When Ti2N [R-3m] (at 8 GPa) is calculated with PBEsol+DMFT, the Sommerfeld parameter γ is 8.022 mJ/(mol K²).
We ran r²SCAN on CaCrAs$_2$ [R-3m] and found that its E_above_hull is 77 meV atom⁻¹, its energy of cohesion is 3.60 eV atom⁻¹, its total density of states (TDOS) at E$_F$ is 0.39 per eV per atom, its bare Sommerfeld coefficient is 3.68 mJ/(mol K²) and its mass density is 4.86 g/cm^3.
When Li3Sr2TaN4 [Pnnm] is calculated with r²SCAN, the phonon contribution to the entropy (T = 50 K) is 17 J/(mol K), the phonon contribution to the entropy (T = 100 K) is 56 J/(mol K), the phonon contribution to the entropy (T = 200 K) is 138 J/(mol K), the phonon contribution to the entropy (T = 298 K) is 208 J/(mol K), the phonon contribution to the entropy (T = 600 K) is 358 J/(mol K) and the phonon contribution to the entropy (T = 1000 K) is 480 J/(mol K).
When BiCuNiS$_3$ [P2$_1$2$_1$2$_1$] is calculated with r²SCAN, the constant-volume heat capacity at 50 K is 41.4 J/(mol K), the constant-volume heat capacity at 100 K is 81.0 J/(mol K), the constant-volume heat capacity at 200 K is 122.4 J/(mol K), the constant-volume heat capacity at 298 K is 136.2 J/(mol K), the constant-volume heat capacity at 600 K is 145.8 J/(mol K) and the constant-volume heat capacity at 1000 K is 148.2 J/(mol K).
We ran PBEsol+DMFT on MgCo6P4 [P-6m2] and found that its Sommerfeld parameter γ is 23.32 mJ/(mol K²).
When alpha-PbO2-type CaCl$_2$ is calculated with first-order quasi-harmonic phonons in HSE06 (with r2SCAN's k-mesh correction), the Reuss bulk modulus B$_R$ at 300 K (HSE06) is 28.6 GPa, the mean α$_L$ (HSE06, 300–1000 K) is 15.0 ppm/°C, the mean linear thermal expansivity α$_V$/3 at 300 K from HSE06 is 14.2 ppm/°C, the average Grüneisen parameter at 300 K (HSE06) is 0.90, the isobaric molar heat capacity at 300 K using the HSE06 hybrid functional is 72.0 J/(mol K) and the HSE06 thermal pressure coefficient at 300 K is 1.25 MPa/K. When CaCl2 (Pnnm) is measured, the linear thermal expansion coefficient is 22.3 10⁻⁶/K (300 to 463 K). When CaCl2 (hydrophilite, Pnnm) is measured, the heat capacity is 72.83 J/(mol K) (298 K).
We ran r²SCAN on Ta5W6Mo [Immm] and found that its E_above_hull is 34 meV atom⁻¹, its energy of cohesion is 7.87 eV atom⁻¹, its total density of states (TDOS) at E$_F$ is 0.53 per eV per atom, its bare Sommerfeld coefficient is 15.1 mJ/(mol K²), its mass density is 17.53 g/cm^3 and its DFT+SOC formation energy is -0.097 eV atom⁻¹.
When Ga$_2$Al$_4$O$_9$ [P-3c1] is calculated with r2SCAN, harmonic, the high-to-low edge ratio of the lowest-lying vibrational band gap at the r2SCAN level (1 if no gap opens) is 1, the r2SCAN-calculated energy of zero-point motion is 85.9 meV atom⁻¹ and the phonon entropy at 298 K calculated with r2SCAN is 183 J/(mol K).
When ScS [P63/mmc] is calculated with r²SCAN, the E_above_hull is 0.0 meV atom⁻¹, the energy of cohesion is 5.61 eV atom⁻¹, the total density of states (TDOS) at E$_F$ is 0.39 per eV per atom, the bare Sommerfeld coefficient is 1.86 mJ/(mol K²) and the mass density is 3.60 g/cm^3. Experiment gives ScS (Fm-3m) a Sommerfeld coefficient of 5.16 mJ/(mol K²) (below 9 K, from the specific heat, on a polycrystal) and a density of 3.59 g/cm³ (pycnometry).
When MgSO4 [I41/amd] is calculated with r²SCAN, the softest optical mode frequency at q = 0 (negative if unstable) is 109.5 cm⁻¹, the direction-averaged CLTE at 300 K is 14.24 ppm/°C, the linear thermal expansion coefficient perpendicular to the c axis at 300 K is 18.63 ppm/°C, the linear thermal expansion coefficient parallel to the c axis at 300 K is 5.451 ppm/°C, the mode-averaged Grüneisen parameter at T = 300 K is 1.554 and the C$_p$ at 300 K is 98.34 J/(mol K). Experiment gives MgSO4 (Cmcm) a linear thermal expansion coefficient of 12.5 10⁻⁶/K (300 K, neutron powder diffraction) and a linear thermal expansion coefficient of 24.3 10⁻⁶/K (along c, 300 K, neutron powder diffraction). Experiment gives MgSO4 (phase not stated) a heat capacity of 23 cal/(mol K) (298 K).
We ran r²SCAN on Ta$_3$Ir$_5$ [Cmmm] and found that its E_above_hull is 49 meV atom⁻¹, its energy of cohesion is 8.09 eV atom⁻¹, its total density of states (TDOS) at E$_F$ is 0.56 per eV per atom, its bare Sommerfeld coefficient is 10.56 mJ/(mol K²), its mass density is 20.23 g/cm^3 and its DFT+SOC formation energy is -0.661 eV atom⁻¹.
We ran r²SCAN on Ba$_2$AgIn$_2$ [C2/m] and found that its E_above_hull is 64 meV atom⁻¹, its energy of cohesion is 2.80 eV atom⁻¹, its total density of states (TDOS) at E$_F$ is 0.78 per eV per atom, its bare Sommerfeld coefficient is 9.15 mJ/(mol K²) and its mass density is 5.89 g/cm^3.
When MgRh$_4$CoGa$_2$ [P4/mmm] ([001], [110] shear strain component = +2.4%) is calculated with PBEsol+DMFT, the Sommerfeld parameter γ is 4.064 mJ/(mol K²).
When Fe$_3$Sn [P6$_3$/mmc] (biaxially strained by +0.5% in the (10-10) plane) is calculated with PBEsol+DMFT, the Sommerfeld parameter γ is 147.76 mJ/(mol K²).
We ran PBEsol+DMFT on Ta$_5$Rh [P4/mmm] (biaxially strained by -1% in the (001) plane) and found that its Sommerfeld parameter γ is 12.252 mJ/(mol K²).
When Gd$_3$Au$_3$Bi$_4$ [I-43d] is calculated with r2SCAN+rVV10, the phonon contribution to the entropy (T = 50 K) is 99 J/(mol K), the phonon contribution to the entropy (T = 100 K) is 229 J/(mol K), the phonon contribution to the entropy (T = 200 K) is 389 J/(mol K), the phonon contribution to the entropy (T = 298 K) is 486 J/(mol K), the phonon contribution to the entropy (T = 600 K) is 659 J/(mol K) and the phonon contribution to the entropy (T = 1000 K) is 786 J/(mol K).
When orthorhombic TbTi₄N₆ [Cmcm, #63] is calculated with PBEsol+DMFT at 600 K with a fixed double counting (remark: 4f levels left out), the proportion of states on the magnetic ions at the poorer edge of the DMFT band gap, defined as 0 if the gap is absent or set by a broad band is 0.00 % and the electronic heat capacity coefficient by DMFT is 4.6 mJ/(mol K²).
When Y$_3$IrGa$_5$ [P-62m] is calculated with r²SCAN, the E_above_hull is 0.0 meV atom⁻¹, the energy of cohesion is 4.58 eV atom⁻¹, the total density of states (TDOS) at E$_F$ is 0.29 per eV per atom, the bare Sommerfeld coefficient is 6.12 mJ/(mol K²), the mass density is 7.57 g/cm^3 and the DFT+SOC formation energy is -0.835 eV atom⁻¹.
We ran r²SCAN on Gd$_3$Al$_5$O$_{12}$ [Ia-3d] and found that its constant-volume heat capacity at 50 K is 34 J/(mol K), its constant-volume heat capacity at 100 K is 112 J/(mol K), its constant-volume heat capacity at 200 K is 260 J/(mol K), its constant-volume heat capacity at 298 K is 352 J/(mol K), its constant-volume heat capacity at 600 K is 452 J/(mol K) and its constant-volume heat capacity at 1000 K is 480 J/(mol K).
We ran r²SCAN on HfZrBiAs [P-3m1] and found that its E_above_hull is 1 meV atom⁻¹, its energy of cohesion is 5.15 eV atom⁻¹, its total density of states (TDOS) at E$_F$ is 0.26 per eV per atom, its bare Sommerfeld coefficient is 2.44 mJ/(mol K²), its mass density is 10.1 g/cm^3 and its DFT+SOC formation energy is -0.838 eV atom⁻¹.
We ran PBEsol on CaWO$_4$ [P2/c] and found that its softest optical mode frequency at q = 0 (negative if unstable) is 80.64 cm⁻¹, its direction-averaged CLTE at 300 K is 9.141 ppm/°C, its mode-averaged Grüneisen parameter at T = 300 K is 0.717, its C$_p$ at 300 K is 113.28 J/(mol K) and its S_298.15 is 122.10 J/(mol K). As measured, CaWO4 (I41/a) has a heat capacity of 114.1 J/(mol K) (single crystal, 298.15 K, adiabatic calorimetry). As measured, CaWO4 (scheelite, I41/a) has a linear thermal expansion coefficient of 14.1 10⁻⁶/K (polycrystal, 298 to 1123 K, dilatometry) and a standard entropy of 30.2 cal/(mol K) (298 K). As measured, CaWO4 (tetragonal, I41/a) has a Grüneisen parameter of 1.13 (295 K, Hill average of single-crystal elastic constants).
When β-SbO$_2$ [C2/c] is calculated with r²SCAN, the phonon contribution to the entropy (T = 50 K) is 0.16 k_B per atom, the phonon contribution to the entropy (T = 100 K) is 0.58 k_B per atom, the phonon contribution to the entropy (T = 200 K) is 1.52 k_B per atom, the phonon contribution to the entropy (T = 298 K) is 2.33 k_B per atom, the phonon contribution to the entropy (T = 600 K) is 4.11 k_B per atom and the phonon contribution to the entropy (T = 1000 K) is 5.58 k_B per atom. Experimentally, Sb2O4 (phase not stated) has a standard entropy of 127.2 J/(mol K) (298 K).
We ran PBEsol+DMFT on Pd$_5$Si [C2/m] and found that its Sommerfeld parameter γ is 5.442 mJ/(mol K²).
We ran PBEsol+DMFT on YCoSn [Pnma] and found that its Sommerfeld parameter γ is 7.779 mJ/(mol K²).